Computed values

compound; symmetry; case; experiment; functional; remark; result
potassium barium mercury chloride K2BaHgCl6; No. 146; -; -; r2SCAN+rVV10; -; E(VB) − E(VB−1) 0.00 eV
Rb2CuFeCl6; Fm-3m; -; -; r2SCAN+U shifted to the HSE06 gap; -; "n∞ 2.40; high-frequency dielectric constant 5.77; direct-transition absorption onset at α = 1 × 10⁴ cm⁻¹ 1.83 eV; calculated blueshift of the absorption onset from the bandgap 0.32 eV; direct-transition absorption onset at α = 10 × 10⁴ cm⁻¹ 1.86 eV; ideal solar cell efficiency η (thickness L = 0.5 μm, direct absorption) 20.9 %"
ordered TlGaSe1.5S0.5; No. 42; -; -; GGA-PBEsol; -; calculated direct band gap 0.295 eV
SrSiAs2; No. 122; -; -; r2SCAN+rVV10; -; "Vzz(As) 13.9 ×10²¹ V/m²; EFG asymmetry (As) 0.72; As quadrupolar coupling constant CQ (absolute value) 104 MHz; maximum arsenic nuclear quadrupole resonance (NQR) frequency 56.5 MHz"
AgZn2AlTe4; I-42m; at 300 K; -; r2SCAN+rVV10; -; "median phonon MFP for thermal transport 150 nm; median group speed of heat-conducting phonon modes 1.8 km/s; κ-weighted median phonon relaxation time 70 ps"
hafnium germanate; No. 65; +3% biaxial strain in the (001) plane; unstrained HfGeO4 (I41/a): volume 10.34 Å³/atom (diffraction); r²SCAN; -; volume 11.4 A^3/atom
holmium osmium germanide Ho5Os4Ge10; No. 127; -; -; r²SCAN; metallic, and in good metals electrons carry most of the heat; "B/G 2.44; vl 4.33 km/s; vt 2.23 km/s; average speed of sound 2.50 km/s; Debye temperature (ΘD) 278 K; theoretical minimum κL 0.69 W/m·K"
Ra2LuIrO6; Fm-3m; 193Ir Mössbauer spectrum; -; r²SCAN; -; "Ir isomer shift relative to Ir metal -0.28 mm/s; quadrupole splitting ΔEQ of Ir 0.00 mm/s"
Mg8Mn3O11; R-3m; -; -; r2SCAN+U+rVV10; -; volume 9.7 A^3/atom
C7H6CuMo2N4O7; No. 2; -; -; r2SCAN + SOC; -; "Cu orbital moment for magnetization along [1 0.34 −0.22] 0.022 μB; orbital magnetic moment of copper with spins along [1 −2 −1] 0.025 μB"
Rh-Zn-In compound Rh6ZnIn5; No. 65; -; -; r²SCAN; -; "rhodium 4d density of states at the Fermi energy per eV per rhodium atom 0.28; zinc 3d density of states at the Fermi energy per eV per zinc atom 0.006; indium 5s density of states at the Fermi energy per eV per indium atom 0.010; indium 5p density of states at the Fermi energy per eV per indium atom 0.13"
Fe4HfSi3; P4/mmm; -; -; MS2; -; volume 11.3 A^3/atom
cesium potassium cobalt chloride Cs2KCoCl6; No. 71; -; -; r2SCAN+U+rVV10; -; "vibrational free energy at 50 K 22 meV/atom; vibrational free energy at 100 K 15 meV/atom; vibrational free energy at 200 K -14 meV/atom; vibrational free energy at 298 K -53 meV/atom; vibrational free energy at 600 K -219 meV/atom; vibrational free energy at 1000 K -497 meV/atom"
ordered K0.5Na0.5BiTi2O6; No. 38; -; -; HSE; -; calculated E_gap 3.98 eV
InGeSe; No. 166; -; -; r2SCAN and r2SCAN+rVV10; -; maximum polar-mode LO frequency ωLO 231 cm⁻¹
Sc-Cu-In compound Sc2Cu2In; No. 127; (100) slab, 3.6 Å film; -; r2SCAN+D3(BJ)+SOC; -; γ_surf 1.77 J/m²
K2Zr(BO3)2; No. 166; Nb dopant on a Zr site; -; r2SCAN with HSE06 band edges; -; acceptor ionization energy (0/-) 4.62 eV
LuHfH4; P4/mmm; -; -; r²SCAN; -; "free-carrier plasma frequency 3.92 eV; rms Fermi velocity ⟨v_F²⟩^(1/2) 6.78 ×10⁵ m/s; ρ·λ 22.4 ×10⁻¹⁶ Ω m²; ωp,min 2.33 eV; largest intraband plasma frequency 4.51 eV; figure of merit ρλ along the optimal transport axis 17.5 ×10⁻¹⁶ Ω m²"
ordered In0.5Al0.5N; No. 156; +1.5% uniaxial strain along [0001]; In0.5Al0.5N (alloy, wurtzite, P63mc): optical gap 2.56 eV (film, sputtered on sapphire, degenerate n-type 10^20-10^21 cm-3, Burstein-Moss shifted); DSH; -; calculated direct band gap 1.708 eV
Y-Zn-Al compound Y2Zn2Al; No. 71; -; -; r²SCAN; -; "yttrium 4d occupation number per atom 2.3; occupied Y 4d band center relative to the Fermi level -1.63 eV; zinc 3d occupation number per atom 9.9; occupied Zn 3d band center relative to the Fermi level -7.39 eV; aluminum 3p occupation number per atom 3.1; occupied Al 3p band center relative to the Fermi level -2.29 eV"
2H-MoS2; P63/mmc; -; -; PBEsol, with HSE06's band energies; -; "acoustic phonon contribution to electron resistivity (to the nearest 5%) 25 %; τm (electrons) 72 fs; electron mobility along the highest-mobility axis (full matrix elements) 300 cm² V⁻¹ s⁻¹; magnitude of the Seebeck coefficient at an electron concentration of 10¹⁸ cm⁻³ in that model 530 μV/K; HSE06 electron DOS effective mass 2.34 m_e; ρ_acoustic/ρ_total for holes, to the nearest 5% 70 %"
thallium silver titanium sulfide Tl2Ag2TiS4; No. 132; -; -; r2SCAN+rVV10; -; "thallium 6s occupation number per atom 1.9; normalized first moment of the occupied Tl 6s projected density of states about the VBM -4.75 eV; thallium 6p occupation number per atom 0.9; silver 4d occupation number per atom 9.7; normalized first moment of the occupied Ag 4d projected density of states about the VBM -3.87 eV; titanium 3d occupation number per atom 2.8"
CmHO; F-43m; -; -; r²SCAN; -; calculated E_gap 2.38 eV
LiGeBiSe3; Pm; -; -; HSE; -; volume 24.3 A^3/atom
In4AsP3; Cm; on the lattice of In4SbP3; -; HSE12s; -; calculated E_gap 0.84 eV
TiSi; Cmmm; -; -; GGA-PBEsol; -; volume 14.2 A^3/atom
Zr4Cu3Au; Pmm2; -; -; r²SCAN; -; D(EF) 0.91 per eV per atom
AcFI2; -; Br substituting for I in a sheet, 1 in 18; -; r²SCAN; -; ionisation energy 7.03 eV
yttrium aluminum germanide Y2AlGe3; No. 62; -; -; r²SCAN; -; "rigidity modulus 44 GPa; E-modulus 110 GPa"
Y-Pd-Ag compound Y6Pd2Ag; No. 71; neutral missing Pd atom, site 4i at 0 0 0.37, Pd-rich; -; r²SCAN; -; formation energy before geometry optimization 2.37 eV
rubidium potassium aluminum fluoride RbKAlF5; No. 47; -; -; HISS+SOC; -; calculated E_gap 9.59 eV
Y10BC; No. 10; 1 + 1 superlattice; -; BLYP; doubtful: it includes the strain energy of another functional's geometry; E_form -0.10 eV per atom